Within DFT (PBE), LiTcO4 in P63mc is found to have an energy of formation of -1.7 eV per atom.

Within WC, trigonal cesium gold telluride CsAu3Te2 in P-3m1, #164 is found to have an energy of formation of -0.3 eV per atom.

Within r2SCAN meta-GGA, cubic iron phosphide Fe3P in Fm-3m, #225 is found to have an energy of formation of -0.1 eV per atom. As measured, Fe3P (I-4) has a formation enthalpy of -39 kcal/mol (298 K).

Within r²SCAN+rVV10, LiCaYN2 in P3m1 is found to have an energy of formation of -1.2 eV per atom.

orthorhombic potassium zinc manganese fluoride KZnMnF6 in Fddd, #70 was studied in r2SCAN meta-GGA, where its energy of formation equals -2.8 eV per atom.

Within r²SCAN+rVV10, monoclinic CsGeI2Br in Cm, #8 is found to have an energy of formation of -1.0 eV per atom.

cubic rubidium nickel palladium fluoride Rb2NiPdF6 in Fm-3m, #225 was studied in r²SCAN+U, where its energy of formation equals -2.4 eV per atom.

orthorhombic tantalum iron silicide TaFeSi in Pnma, #62 (no spin) was studied in r2SCAN meta-GGA, where its energy of formation equals -0.5 eV per atom.

orthorhombic MnCuAl5 intermetallic in Cmc21, #36 was studied in r2SCAN meta-GGA, where its energy of formation equals -0.1 eV per atom.

Within r2SCAN meta-GGA, monoclinic cesium holmium oxide Cs3HoO3 in C2/m, #12 is found to have an energy of formation of -2.1 eV per atom.

rhombohedral lithium uranium selenide LiUSe2 in R-3m, #166 was studied in HSE06 hybrid DFT, where its energy of formation equals -1.7 eV per atom.

rhombohedral LaOF was studied in r2SCAN meta-GGA, where its energy of formation equals -4.2 eV per atom. Measurements on it find a formation enthalpy of -1211 kJ/mol (powder, 298 K, oxide melt drop solution calorimetry).

Within r²SCAN+U+rVV10, orthorhombic cesium molybdenum chloride CsMoCl4 in Cmcm, #63 is found to have an energy of formation of -1.6 eV per atom.

Within r²SCAN+rVV10, hexagonal WPo3O9 in P63, #173 is found to have an energy of formation of -1.5 eV per atom.

tetragonal barium manganese oxide BaMnO4 in I41/a, #88 was studied in r2SCAN meta-GGA, where its energy of formation equals -2.2 eV per atom. When BaMnO4 (Pnma) is measured, the formation enthalpy is -1225.9 kJ/mol (single crystal, 298 K).

Within DFT (PBEsol), cubic Li2CaGa intermetallic in Fm-3m, #225 is found to have an energy of formation of -0.2 eV per atom.